Computed values

Within SevenNet-l3i5 (machine-learned potential), NaRb5C2O6F2 (Pm) is found to have a volume of 19 Å³ per atom.
Within PET-OMat-S (machine-learned potential), Al2Co2Ge (P-3m1) is found to have a volume of 14 Å³ per atom.
Within SevenNet-l3i5 (machine-learned potential), AuPF6 (Fm-3m) is found to have a volume of 18 Å³ per atom.
Within rigid-ion Morse (force field), strontium orthogermanate (I4/mmm) (biaxial ε∥ = +1%, (001) plane) is found to have a volume of 13 Å³ per atom.
Within PET-OMat-S (machine-learned potential), VRuNi (P-6m2) is found to have a volume of 13 Å³ per atom.
Ac2Cu2O5 (C2/m) was studied in r2SCAN meta-GGA, where its volume equals 15 Å³ per atom.
Y2MgZrTe6 (Fdd2) (no spin) was studied in r2SCAN+rVV10, where its volume equals 33 Å³ per atom.
MnCdP (P4/nmm) was studied in DFT (PBEsol), where its volume equals 15 Å³ per atom.
WMn3O6 (R-3) was studied in rSCAN (remark: not the ground state), where its volume equals 12 Å³ per atom. As measured, WMn3O6 (R-3) has a volume of 11.96 Å³/atom (diffraction).
GaTeCl (Pnnm) was studied in r2SCAN meta-GGA, where its volume equals 30 Å³ per atom. When it is measured, the volume is 28.80 Å³/atom (diffraction).
Within r2SCAN meta-GGA, PbRhCeH2 (P6_3/mmc) is found to have a volume of 16 Å³ per atom.
InMgCuTe3 (C222_1) was studied in r2SCAN meta-GGA, where its volume equals 31 Å³ per atom.